ZrCdAg2 (I-4m2) by r²SCAN-L → near-Fermi-level density of states (DOS, window half-width ≈ 0.2 eV) 0.440 states/eV per atom, mean magnitude of the group velocity on the Fermi surface 4.636 10⁵ m/s
BaMg₂Sb₂ (I4/mmm) by HSE06 → cell volume per atom 30.8 Å3/atom; vs experimental value: BaMg2Sb2 (P-3m1): volume 31.92 Å³/atom (diffraction)
quartz-type aluminum arsenate by r²SCAN → highest longitudinal-optic (LO) polar mode frequency 1043 1/cm
Si2C3 (I-4m2), at 5 GPa by HSE06 → calculated Eg (direct) 2.559 eV
Au₅Cu₃ (I4mm), external pressure of 4 GPa by r²SCAN → calculated energy gap 0.00 eV
La₃AgSnS₇ (P6₃), conduction electrons by HSE06 + SOC → maximum power factor per unit relaxation time (PF/τ) at room temperature 10 ×10¹⁰ W/(m K² s), maximum power factor per unit relaxation time (PF/τ) at 600 K 20 ×10¹⁰ W/(m K² s), maximum power factor per unit relaxation time (PF/τ) at 900 K 24 ×10¹⁰ W/(m K² s)
BaHfSi3O9 (P-6c2) by an estimate of Ce³⁺'s light (PBEsol ΔSCF and a learned potential's force constants) → estimated Stokes shift of the Ce³⁺ emission 0.31 eV, estimated bandwidth of each component of the Ce³⁺ emission doublet at room temperature 227 meV
tetragonal AgAlSe₂(110)/L-Mg₂NF(101) stack by r²SCAN+rVV10 with HSE06 band edges → Ev(AgAlSe₂) - Ev(Mg₂NF) 0.936 eV, Ec(AgAlSe₂) - Ec(Mg₂NF) -0.424 eV